Computed values

CsTbBeSe3 (Cmcm) by r2SCAN+rVV10 → formation energy -1.66 eV/atom
ThRh3 (Pm-3m) by BEEF-vdW → formation energy -0.74 eV/atom [lab value: formation enthalpy -241 kJ/mol (high-temperature direct synthesis calorimetry)]